compound, space group, system, method, remark, result, measured
BaSeO4 (barium selenate), Pnma, -, r2SCAN meta-GGA, -, calculated band gap 4.87 eV, -
VSe (vanadium monoselenide), P63/mmc, -, HSE06 hybrid DFT, -, electronic permittivity 8.22; refractive index 2.87; birefringence 0.144; reflectance below the gap 0.233; electronic polarisability 6.21 Å³ per formula unit, -
CuMgCrTe3, C2/m, -, r2SCAN+rVV10, -, formation energy -0.47 eV per atom, -
Hf4TiN4, I4/m, "double counting: fixed, bands: r2scan, kelvin: 600", "r2SCAN+DMFT at 600 K with a fixed double counting, paramagnetic", -, "paramagnet's gap by DMFT 0.0 eV; mass enhancement by DMFT 1.10; electronic heat capacity coefficient γ by DMFT, per formula unit 12.4 mJ/(mol K²); largest instantaneous local moment along one axis by DMFT 1.528 μB", -
Sc2SiO5 (scandium oxyorthosilicate), I41/amd, at 600 K, r2SCAN meta-GGA, -, lattice thermal conductivity 5.0 W/(m K); isotopically pure lattice thermal conductivity 5.0 W/(m K); lattice thermal conductivity in 100 nm grains 4.4 W/(m K); lattice thermal diffusivity 1.7 mm²/s; isochoric heat capacity 2.99 MJ/(m³ K); heat capacity weighted anharmonic linewidth percent of frequency 4.6, -
CsRe3S4Br2, P21/c, -, r2SCAN+rVV10, -, electron effective mass 1.90 electron masses, -
Hf4InGe7, I-4m2, -, r2SCAN meta-GGA, -, mean interband ε2 from 800 to 2500 nm 40, -
Nb10C7, C2/m, -, r2SCAN meta-GGA, -, unscreened plasma energy of free electrons 2.39 eV; least unscreened plasma energy over polarisations 2.24 eV; lowest plasmon 22.63 eV; sunlight absorbed by an opaque piece 43 %; daylight through a 10 nm film 20 %; width of hyperbolic range 0.00 eV, -
TiAu2, I4/mmm, +1.5% biaxial strain in the (110) plane, r2SCAN meta-GGA, -, "density of states within about 0.2 eV of the Fermi level 0.463 states/eV per atom; mean Fermi velocity 3.408 10⁵ m/s; spin polarisation near the Fermi level 43.90 %; largest spin moment on one atom 0.487 μB; energy relative to the unstrained cell 7.277 meV/atom; mean in-plane stress, positive in tension 4.578 GPa", -
Ag3InTiSe4, P-43m, -, HSE06 hybrid DFT, -, electronic permittivity 6.88; refractive index 2.62; birefringence 0.000; reflectance below the gap 0.201; electronic polarisability 39.3 Å³ per formula unit, -
ScHfV2O6, P1, -, r2SCAN+U, -, gap slope with pressure -7.2 meV/GPa; calculated gap slope with log volume 1.36 eV; calculated least direct gap slope with log volume 1.34 eV; log moment slope with log volume 0.22; hydrostatic bulk modulus 189 GPa, -
ZrIr6Si4, P-6m2, -, r2SCAN meta-GGA, -, states at Fermi level with spin-orbit coupling 0.45 per eV per atom; cohesive energy with spin-orbit coupling 6.49 eV/atom, -
B2 LaMg, -, -, r2SCAN meta-GGA, -, shear modulus 21.3 GPa; Young's modulus 53.0 GPa; Poisson ratio 0.24; density 4.30 g/cm³; hydrostatic bulk modulus 34.6 GPa; universal anisotropy index 2.8, -
CuAlGeSe4, I-4, at 300 K, r2SCAN meta-GGA, -, frequency below which heat is carried (50%) 39 cm-1; frequency below which heat is carried (90%) 61 cm-1, -
Y4AlGe8, Pmm2, -, r2SCAN meta-GGA, -, plasma frequency 3.30 eV; rms Fermi velocity 5.64 ×10⁵ m/s; resistivity times mean free path 28.4 ×10⁻¹⁶ Ω m²; lowest plasma frequency 1.47 eV; highest plasma frequency 4.09 eV; resistivity times mean free path along best axis 17.9 ×10⁻¹⁶ Ω m², -
Zr4CN3(11-20) slab, P-3m1, 6.4 Å film, r2SCAN meta-GGA, -, surface energy 2.66 J/m², -
Ta2PdNiSi4, Pm, -, SCAN+rVV10, -, reflectance at 589 nm 51.15 %; refractive index at 589 nm 3.673; extinction coefficient at 589 nm 2.870; refractive index at 193 nm 2.087; extinction coefficient at 193 nm 2.697, -
Y2Mn2O7, Fd-3m, -, r2SCAN + spin-orbit coupling, -, spin magnetisation 0.57 T, "saturation moment per atom 0.4818 μB (powder, 5 K, magnetization versus field)"
Sr2CoPd3Ga4, P-4m2, -, PET-OMat-S (machine-learned potential), doubtful: it relaxed to a cell whose proportions differ from the given one's by over 8%, volume 19.9 Å³ per atom, -
ordered YGa0.5Al0.5N2, C2/m, -, r2SCAN meta-GGA, -, volume 11.7 Å³ per atom, -
Zr2MoO6, P-1, -, r2SCAN+U, -, density 6.08 g/cm³; energy above competing phases 74 meV/atom, -
NaLa(CN2)2, I422, -, r2SCAN meta-GGA, -, density 3.93 g/cm³; energy above competing phases 14 meV/atom; cohesive energy 5.73 eV/atom, -
LaVO4, P21/c, "Cl on O's site, site 4e at 0.34 0.61 0.02", HSE06 hybrid DFT, -, transition level above valence band (+1/0) 3.06 eV; transition level below conduction band (+1/0) 2.09 eV, -
ordered In0.125Ga0.125Al0.75N, P3m1, -, PET-MAD-S 1.6 (machine-learned potential), without LO-TO splitting, highest zone-center phonon 812 cm⁻¹, -